Calculated properties

DFT (r2SCAN) gives CoGeS in P21/c an effective mass of holes in a direction inclined at 4° to [10−1] of 0.41 m_0, a m_h* along b of 0.49 m_0 and an effective mass of holes in a direction inclined at 4° to [101] of 1.1 m_0. PET-OMAD-S (machine-learned potential) predicts that cubic Mo6SnPb in Pm-3, #200 (remark: without LO-TO splitting) has a maximum zone-center phonon frequency (no LO-TO splitting) of 240 cm⁻¹. DFT (r2SCAN) gives Sr2ZnMoN4 in Pmmn an abs(C_Q) for Zn of 9.09 MHz, a highest-frequency Zn NQR line of 2.53 MHz, a molybdenum electric field gradient (V_zz) of -10.3 ×10²¹ V/m², an asymmetry parameter η of the Mo EFG tensor of 0.15, an abs(C_Q) for Mo of 5.49 MHz and a highest-frequency Mo NQR line of 1.64 MHz. r2SCAN shifted to the HSE06 gap predicts that Ca2AmNbO6 in Pc has a refractive index (589 nm, 8° from c) of 2.03, a RI at 589 nm (along b) of 2.03 and a principal refractive index at 589 nm (axis close to the bc-plane normal) of 2.06. r2SCAN+D3(BJ) gives a sheet of In2Ga4Te3S3 in Cm (2 layers) a nearest-neighbor distance averaged over all atoms of 2.482 angstrom, a thickness d from the bottommost to the topmost atom of 12.89 angstrom and a mean layer spacing of 7.313 angstrom. DFT (r2SCAN) predicts that orthorhombic CaZr2TeO8 in Cmmm, #65 has an average Bader volume per Ca atom of 11.2 Å³, an average Bader volume per Zr atom of 10.5 Å³, an average Bader volume per Te atom of 8.4 Å³ and an average Bader volume per O atom of 14.2 Å³. DFT (r2SCAN) gives Ge3N4 in P31c (+1.2% biaxial strain in the (11-20) plane) a lowest zone-center optical phonon frequency (negative if imaginary) of 119.5 cm⁻¹, a direction-averaged optical dielectric constant of 4.846 and a polarization-averaged long-wavelength refractive index of 2.201. Experimentally, unstrained Ge3N4 (Fd-3m) has a refractive index of 2.4 (Brillouin scattering combined with laser ultrasonics). r2SCAN+rVV10 gives bulk Janus 3R-MoSeS (T = 300 K) a κ_ph ∥ a of 68 W m-1 K-1, a LTC along the b-axis of 68 W m-1 K-1 and a lattice part of the thermal conductivity along c of 3.0 W m-1 K-1.